Computed values

| Crystal | Space group | Case | experimental value | Functional | Remark | Result |
|---|---|---|---|---|---|---|
| NiLaSi | P4/nmm | H interstitial | - | r²SCAN | - | binding energy Eb of one inserted H atom 0.83 eV; excess volume of the cell with one added H atom over the pristine cell 5.8 Å^3; change in total magnetization of the cell upon insertion of one H atom 0.00 μ_B |
| KSrCrF6 | P63 | - | - | r2SCAN+U | - | ρ 4.00 g/cm^3; formation energy with respect to competing phases 32 meV atom⁻¹ |
| GaScN2 | P-4m2 | - | - | GGA-PBEsol | - | lowest zone-center optical phonon frequency (negative if imaginary) 124.1 1/cm; Tr(κL)/3 at 300 K 50.29 W m-1 K-1; in-plane (⊥ c) lattice thermal conductivity at 300 K 61.26 W m-1 K-1; κL along the c axis at 300 K 28.36 W m-1 K-1; average lattice thermal conductivity of the isotopically pure crystal at 300 K 52.05 W m-1 K-1 |
| Cs2Cr7S8 | C2/m | - | - | r²SCAN | - | ρ 3.38 g/cm^3; formation energy with respect to competing phases 95 meV atom⁻¹; E_coh 3.86 eV atom⁻¹ |
| Ti2GdLiO6 | Pmc2_1 | - | - | r2SCAN+U | - | largest atomic magnetic moment 6.86 μ_B; Js 0.00 T; magnetic energy difference ΔE = E_other − EFM (lowest-energy other order) -1 meV per magnetic atom |
| Hg3Ta2O2F8 | C2/m | - | - | r2SCAN+rVV10 with independent particles and HSE06's gap, where absorption reaches 1 per μm | by direct transitions alone, 0.19 eV above the indirect gap | optical absorption edge taken at α = 1 μm⁻¹ 3.15 eV |
| zinc silicon nitride | R-3m | - | - | GGA-PBEsol | - | CBM effective mass 0.43 mₑ |
| MnLi2F4 | Cmmm | - | - | r2SCAN+U | the magnetic order is undecided | largest atomic magnetic moment 4.21 μ_B; Js 0.75 T; magnetic energy difference ΔE = E_other − EFM (lowest-energy other order) 0.0 meV per magnetic atom |
| sodium tetrafluoroaluminate | Cmcm | - | volume = 11.84 Å³/atom (diffraction) | r²SCAN | - | atomic volume 11.7 Å³ per atom |
| molybdenum oxydichloride | C2/m | - | - | r2SCAN+rVV10 | the magnetic order is undecided | largest atomic magnetic moment 0.46 μ_B; Js 0.00 T; unsigned degree of spin polarisation at EF 0.0 %; magnetic energy difference ΔE = E_other − EFM (lowest-energy other order) -4 meV per magnetic atom |
| aluminum nitride | - | - | band gap = 5.9 eV | PBE0 | - | computed minimum direct band gap 6.263 eV |
| spinel cobalt chromite | - | u: 7.8, double counting: following, kelvin: 600 | CoCr2O4 (Fd-3m): band gap = 2.5 eV (single crystal, 10 K, optical conductivity onset from reflectivity) | PBEsol+DMFT at 600 K with U = 7.8 eV, paramagnetic | - | Eg (DMFT, paramagnetic) 3.1 eV; largest long-time local moment (z component, paramagnetic DMFT) 2.9 μ_B; largest DMFT instantaneous on-site magnetic moment (z component) 3.07 μ_B |
| K9C4N11 | P-1 | start: HSE06 | - | G₀W₀@HSE06 | - | smallest direct quasiparticle gap from G0W0 on top of HSE06 5.88 eV; difference between the lowest direct and fundamental band gaps (E_dir − Eg) from G₀W₀ on top of HSE06 0.10 eV |
| Al3Er2C4 | P6_3/mmc | - | - | r²SCAN | - | modulus of rigidity 120.7 GPa; E-modulus 291 GPa |
| GaTeCl | Pnnm | gap: own, wavelength: 589, thickness: 500 | - | r2SCAN+rVV10 | - | computed optical absorption edge minus bandgap 0.19 eV; computed Kane parameter Ep for the transition across the lowest direct bandgap 6.39 eV; difference in optical absorption threshold between polarizations 0.21 eV; α(589 nm) 0.00 per μm; theoretical maximum solar cell efficiency for a film 500 nm thick 7.8 %; n(589 nm) 2.76 |
| Mo2CH | I4_1/amd | - | - | GGA-PBEsol | - | enthalpy of formation -0.18 eV atom⁻¹ |
| chromium(II) chloride | C2/m | - | - | r2SCAN+rVV10 | - | exfoliation energy 12.5 meV/Å² |
| AlGeTe | R-3m | - | - | r2SCAN with spin-orbit coupling | - | valence-band-edge spin splitting calculated with r²SCAN 0.000 meV; αR (VBM, r2SCAN) 0.00 eV Å; r2SCAN spin splitting at the conduction band minimum 0.000 meV; αR (CBM, r2SCAN) 0.00 eV Å; ΔE_valley (VBM, r2SCAN) 0.000 meV |
| aluminum antimonide | - | - | volume = 28.86 Å³/atom (diffraction) | r²SCAN | - | atomic volume 29.4 Å³ per atom |
| HfSSe | C2/m | free-standing 2D crystal, 1 ML | - | MACE-MPA-0+D3(BJ) (machine-learned potential) | - | energy of cleavage 0.43 J m-2 |
| Rb4I3Br | Pm-3m | - | - | GGA-PBEsol | - | enthalpy of formation -1.69 eV atom⁻¹ |
| Ta2InS4 | Pmm2 | - | - | r²SCAN | - | enthalpy of formation -1.09 eV atom⁻¹ |
| SrLiC2N | P1 | - | - | r²SCAN | - | enthalpy of formation -0.46 eV atom⁻¹ |
| Ni3Sn2Te2 | R-3m | - | - | GGA-PBEsol | - | density of states N(E) averaged over approximately EF ± 0.2 eV 0.682 states/eV per atom; GH 35.55 GPa; polycrystalline Young's modulus (Hill) 92.88 GPa; elastic stiffness c11 121.3 GPa; elastic stiffness c12 60.71 GPa; elastic stiffness c13 59.91 GPa |